DFT results

Within PBE+D3(BJ), a neutral phosphorus vacancy in ordered AlP<sub>0.25</sub>As<sub>0.75</sub> in No. 25 (32-atom supercell) is found to have a theoretical largest eigenvalue gap in the neighborhood of the Fermi level of 0.688 eV and a theoretical highest occupied to lowest unoccupied eigenvalue gap of 0.000 eV. Within r2SCAN+rVV10, for the best-conducting or the mean polarisation, Cs<sub>2</sub>SbBr<sub>6</sub> in No. 225 is found to have a photon energy at which the imaginary part of the interband dielectric function reaches 1 (highest-conductivity polarization or polarization average) of 1.95 eV and a first plasmon energy E<sub>p</sub> (best-conducting or mean polarisation) of 0.69 eV. Within r2SCAN+rVV10, Rb<sub>4</sub>ZnSb<sub>2</sub> in No. 166 (element: Zn) is found to have a main component V<sub>zz</sub> of the zinc EFG tensor of -14.17 10²¹ V/m², an EFG asymmetry parameter η at Zn of 0.00, a ⁶⁷Zn quadrupolar coupling constant (C<sub>Q</sub>) of 41.79 MHz and a highest zero-field nuclear quadrupole resonance (NQR) frequency of Zn-67 of 12.54 MHz. Within GGA-PBE, ScRu2B3 in Cmcm is found to have an elastic shear modulus of 147 GPa and an E of 368 GPa. ordered GaSe<sub>0.5</sub>S<sub>0.5</sub> in No. 186 was studied in r2SCAN, averaged at 300 K, where its ⟨m<sub>h</sub>*⟩ equals 0.45 m_e. AgTaS<sub>2</sub> in No. 186 was studied in r2SCAN+rVV10, where its atomic volume equals 17.8 Å^3/atom. Within GGA-PBEsol, zinc blende gallium arsenide (at a pressure of 2 GPa) is found to have a polycrystalline Poisson's ratio ν (Hill average) of 0.264, a polycrystalline longitudinal elastic wave velocity v<sub>l</sub> of 5.027 km/s, a shear sound speed (polycrystalline) of 2.845 km/s and a Debye temperature Θ<sub>D</sub> from the average sound velocity of 335.7 K. Experiment gives GaAs (F-43m) at ambient pressure a Poisson's ratio of 0.24, a longitudinal speed of sound of 5.24 km/s and a transverse speed of sound of 3.35 km/s (300 K). Experiment gives GaAs (zincblende, F-43m) at ambient pressure a Debye temperature of 344 K (300 K). Within GGA-PBEsol, Ga<sub>2</sub>PBi in No. 122 (remark: without LO-TO splitting) is found to have a maximum zone-center phonon frequency (no LO-TO splitting) of 342 cm⁻¹. zinc blende gallium phosphide in No. 216 was studied in HSE06@PBE, where its theoretical lowest direct bandgap equals 2.789 eV. Measurements on it find a smallest direct gap of 2.78 eV (E0 end point of the alloy series). Within PET-OMAD-S (machine-learned potential), distrontium germanide in No. 62 is found to have an atomic volume of 32.3 Å^3/atom. When Sr2Ge (Pnma) is measured, the volume is 33.67 Å³/atom (diffraction). Within GGA-PBE, double perovskite cesium silver antimony chloride is found to have a ρ of 3.69 g/cm^3, an energy relative to competing phases of -1 meV per atom and an energy of cohesion of 2.86 eV per atom. Within r²SCAN, LiLa2IrO6 in P21/c is found to have a theoretical minimum direct energy gap of 0.40 eV. LiAg2Al in Fm-3m was studied in r2SCAN+D3(BJ), where its DOS within ~0.2 eV of E<sub>F</sub> equals 0.253 states/eV per atom and its avg. Fermi velocity v<sub>F</sub> equals 12.86 10⁵ m/s. MgZn2S3 in I-4m2 was studied in GGA-PBEsol, where its wavenumber of the lowest-lying optical phonon at the Brillouin zone centre (negative if imaginary) equals 82.49 cm⁻¹, its mean electronic dielectric constant ε<sub>∞</sub> equals 5.341, its direction-averaged lattice contribution to the thermal conductivity at room temperature equals 15.85 W/(m K), its basal-plane (⊥ c) lattice thermal conductivity at room temperature equals 17.67 W/(m K), its average lattice thermal conductivity of the isotopically pure crystal at room temperature equals 16.46 W/(m K) and its directionally averaged long-wavelength refractive index equals 2.311. Within r²SCAN, RbNbO<sub>2</sub>Br<sub>2</sub> in No. 38 is found to have a formation energy per atom of -2.16 eV per atom. palladium(II) chloride in No. 15 was studied in HSE06+D3, where its theoretical minimum direct energy gap equals 2.88 eV, its ρ equals 4.25 g/cm^3 and its energy relative to competing phases equals 18 meV per atom. As measured, PdCl2 (orthorhombic, Pnnm) has a density of 4 g/cm³ (291 K).